Simulation summary

Formula	Space group	System	measured	Method	Remark	Result
2H-WSe2	-	(P_Se–H_i) defect complex	-	HSE	-	binding energy (positive if they attract) (P_Se(-1) + H_i(+1) → P_Se–H_i(0)) 1.46 eV
Ni2ZnPb4	C2/m, #12	-	-	HSE	-	volume 22 Å³/atom
In2AlAsSe3	Cm, #8	-	-	r²SCAN and r²SCAN+rVV10	signs depend on the cell's orientation	Pockels coefficient (r42) -5.50 pm/V; Pockels coefficient (r23) -4.22 pm/V; Pockels coefficient (r11) 3.77 pm/V; Pockels coefficient (r31) -1.97 pm/V; Pockels coefficient (r51) 1.89 pm/V; Pockels coefficient (r53) -1.69 pm/V
CaTe	F-43m, #216	-	CaTe (Fm-3m): optical gap 4.1 eV	HSE	-	calculated band gap 3.9 eV
Ba2FeOsO6	R-3m, #166	-	-	r²SCAN+U	-	other spins edge below the valence band top 1.15 eV; other spins edge above the conduction band bottom 0.43 eV
YMg2Ga3	P-3m1	-	-	r²SCAN	-	interband ε2 (0.5 eV) 66; interband ε2 (0.75 eV) 59; interband ε2 (1 eV) 37; interband ε2 (1.25 eV) 32; interband ε2 (1.5 eV) 25; interband ε2 (2 eV) 23
PuPd	Pnma	-	-	WC	-	net moment 2.8 μB/atom
Dy2Au2Sn	P4_2/mnm, #136	-	-	r²SCAN	-	interband ε2 (0.5 eV) 52; interband ε2 (0.75 eV) 52; interband ε2 (1 eV) 41; interband ε2 (1.25 eV) 33; interband ε2 (1.5 eV) 27; interband ε2 (2 eV) 24
Ti3Ni4Bi4	I-42m	-	-	r²SCAN	-	highest polar longitudinal frequency 272 cm-1
Sr2MnAlO6	Fm-3m	-	-	r²SCAN+U	-	calculated whole band gap of the insulating spin 2.04 eV
TiPtZn	P63/mmc	-	-	r²SCAN	-	energy of formation -0.8 eV/atom
CsBa2ReO6	R-3	-	-	r²SCAN	-	mean electron mass 1.40 m_e
NaCl-type LaN	-	-	-	r²SCAN + SOC	The undoped crystal's own electrons and holes change the coefficient by 10 μV/K or more up to 10¹⁹ per cm³ at 300 K, up to 10²⁰ at 600 K and up to 10²⁰ at 900 K, and the second set's often at heavier doping and lower temperature too. Those values, of which some even have their sign reversed, hang on the gap, and on giving electrons and holes the same relaxation time. r2SCAN usually makes a gap too narrow. HSE06 gives these bands a gap of 0.65 eV	undoped Seebeck coefficient (300 K) -131 μV/K; undoped Seebeck coefficient (600 K) -78 μV/K; undoped Seebeck coefficient (900 K) -57 μV/K
Ba4Nb2O9	P6_3/m, #176	point defect O_i, at the allowed chemical potentials that minimize its formation energy	-	r²SCAN with HSE06 band edges	further charges may be stable	formation energy with Fermi level at valence band top (charge 0) 1.12 eV; formation energy with Fermi level at valence band top (charge -1) 3.46 eV; formation energy with Fermi level at valence band top (charge -2) 5.53 eV
Y3RhIr2ZnIn2	Amm2, #38	-	-	r²SCAN	metallic, and in good metals electrons carry most of the heat	bulk over shear modulus 3.14; longitudinal sound speed 4.15 km/s; transverse sound speed 1.96 km/s; mean sound speed 2.21 km/s; Debye temperature 240 K; minimum lattice thermal conductivity 0.60 W/(m K)
MgP2	Cmce	-	-	r²SCAN	-	energy of formation -0.5 eV/atom
Cu5Sn	Cmmm, #65	-	-	r²SCAN	-	volume 13 Å³/atom
Sr2CaWO6	P2_1/c, #14	-	-	r²SCAN	-	elastic constant (C44) 70.2 GPa; elastic constant (C55) 62.5 GPa; elastic constant (C66) 72.3 GPa; elastic constant (C15) 2.1 GPa; elastic constant (C25) -8.7 GPa; elastic constant (C35) 11.3 GPa
Sr2Ag2USe5	C2/m, #12	-	-	r²SCAN+rVV10 shifted to the HSE06 gap	-	calculated onset above band gap 0.27 eV; onset of direct absorption at 10 per μm 2.69 eV; direct absorption at 589 nm 1.8 per μm; efficiency of an ideal solar cell 0.5 μm thick by direct absorption 18.0 %
Hf2MoNi	P4/mmm, #123	-	-	r²SCAN	-	absorption of a small sphere in water (400 to 700 nm) 14 μm²/μm³; absorption of a small sphere in water (700 to 1350 nm) 5.1 μm²/μm³
AgGa₃As₂Se₂	P4̄m2	Ag-site Nd, optimal growth conditions for forming the defect	-	r²SCAN with HSE06 band edges	further charges may be stable	formation energy with Fermi level in mid gap 1.70 eV
Ga2Al4N3As3	Cm, #8	[100] axis strained uniaxially by -0.8%	-	HISS	-	energy relative to the unstrained cell 0.409 meV/atom; uniaxial stress, positive in tension -1.067 GPa
corundum-type In2O3	-	point defect Cu_In, 25% Cu doping	-	WC	-	net spin moment of the cell 2 μB; largest spin moment on one atom 0.921 μB
half-Heusler ZrNiSn	F-43m, #216	-	volume 19.04 Å³/atom (diffraction)	SevenNet-0 (machine-learned potential)	-	volume 19 Å³/atom
EuGdAlO4	I4mm, #107	-	-	r²SCAN	-	calculated band gap 0.0 eV
Sc4HfRu	P4/mmm, #123	-	-	PET-MAD-S 1.6 (machine-learned potential)	-	bulk modulus 63 GPa
AgCuFeF6	C2/c, #15	temp. 300 K	-	r²SCAN+U	-	cubic forces at classical thermal displacements percent of harmonic 23; four phonon percent of heat carrying phonons scattering 18; tunnelling percent of conductivity 34
CaMg5P4	P-3m1	+2.4% biaxial strain in the (0001) plane	-	HSE	-	lowest optical phonon at the zone centre (negative if imaginary) 85.13 cm⁻¹
ScO0.91N0.39 on a GaN substrate	-	-	-	dielectric-dependent PBE0	a learned potential made the glass	calculated insulator gap 3.97 eV
MgMn5FeO12	P1, #1	-	-	r²SCAN+U+rVV10	-	energy above hull 103 meV/atom; density 4.47 g/cm³
Fe7Co	P4/mmm, #123	-	-	GGA-PBEsol	-	phonon-limited resistivity at 300 K 9 μΩ cm
Fr2AuAs	Cmcm, #63	-	-	r²SCAN+rVV10	-	electron mass (along b) 0.29 m_e; electron mass (along a) 0.45 m_e; electron mass (along c) 0.47 m_e